First-principles data

Q: What does DFT-HSE06 give for PbFeO(BO$_{3}$) (space group No. 62)?
A: The high-frequency relative permittivity is 4.45, the refractive index (RI) is 2.11, the birefringence is 0.188, the reflectance R (hν < E$_{g}$) is 0.127 and the electronic part of the polarisability (α$_{el}$) is 11.3 Å³ per formula unit.

Task: estimate the DFT-HSE06 result for YBi(BO$_{3}$)$_{2}$ (space group No. 148).
Answer: high-frequency relative permittivity 3.66, refractive index (RI) 1.91, birefringence 0.110, reflectance R (hν < E$_{g}$) 0.098 and electronic part of the polarisability (α$_{el}$) 14.0 Å³ per formula unit

Q: What does DFT-r2SCAN give for HBO2 (space group P1)?
A: The high-frequency relative permittivity is 2.72, the frequency of the softest optical mode at the Brillouin-zone center is 98 cm-1 and the highest zone-centre vibrational frequency including the LO shift is 3407 cm-1.

Q: What does DFT-r2SCAN give for MgTe$_{2}$O$_{5}$ (space group No. 60)?
A: The high-frequency relative permittivity is 4.15, the phonon contribution to the static permittivity is 10.5, the refractive index (RI) is 2.04, the birefringence is 0.131, the reflectance R (hν < E$_{g}$) is 0.117 and the electronic part of the polarisability (α$_{el}$) is 14.3 Å³ per formula unit.

Q: What does DFT-r2SCAN give for La(BF4)3 (space group P63/m)?
A: The high-frequency relative permittivity is 1.92, the phonon contribution to the static permittivity is 2.85, the refractive index (RI) is 1.39, the birefringence is 0.022, the reflectance R (hν < E$_{g}$) is 0.026 and the electronic part of the polarisability (α$_{el}$) is 11.9 Å³ per formula unit.

Task: estimate the DFT-HSE06 result for LiH (space group No. 225).
Answer: high-frequency relative permittivity 3.97, refractive index (RI) 1.99, birefringence 0.000, reflectance R (hν < E$_{g}$) 0.110 and electronic part of the polarisability (α$_{el}$) 1.91 Å³ per formula unit
When it is measured, the electronic permittivity is 3.6 (table mostly at 300 K) and the refractive index is 1.9847 (at 589.2 nm, 298 K, prism refraction).

Q: What does DFT-HSE06 give for Al11O15N (space group P1)?
A: The high-frequency relative permittivity is 3.05, the refractive index (RI) is 1.75, the birefringence is 0.013, the reflectance R (hν < E$_{g}$) is 0.074 and the electronic part of the polarisability (α$_{el}$) is 24.0 Å³ per formula unit.

Q: What does DFT (LDA) give for BaGa$_{2}$Ge$_{2}$O$_{8}$ (space group No. 14)?
A: The high-frequency relative permittivity is 3.11.

Task: estimate the DFT-HSE06 result for HgZn$_{3}$S$_{4}$ (space group No. 215).
Answer: high-frequency relative permittivity 5.68, refractive index (RI) 2.38, birefringence 0.000, reflectance R (hν < E$_{g}$) 0.167 and electronic part of the polarisability (α$_{el}$) 24.5 Å³ per formula unit

Task: estimate the BLYP result for rock-salt RbBr.
Answer: high-frequency relative permittivity 2.38
Experiment gives it an electronic permittivity of 2.34 (square of refractive index).

Q: What does DFT-r2SCAN give for SrTa2O3(PO4)2 (space group R-3m) (remark: has imaginary modes)?
A: The high-frequency relative permittivity is 3.49, the refractive index (RI) is 1.87, the birefringence is 0.084, the reflectance R (hν < E$_{g}$) is 0.092, the electronic part of the polarisability (α$_{el}$) is 24.1 Å³ per formula unit and the max. polar LO freq. is 1222 cm-1.

Q: What does r2SCAN and r2SCAN+rVV10 give for Ba$_{2}$BiInSe$_{5}$ (space group No. 36)?
A: The high-frequency relative permittivity is 7.35, the phonon contribution to the static permittivity is 15.2, the refractive index (RI) is 2.71, the birefringence is 0.257, the reflectance R (hν < E$_{g}$) is 0.213 and the electronic part of the polarisability (α$_{el}$) is 44.3 Å³ per formula unit.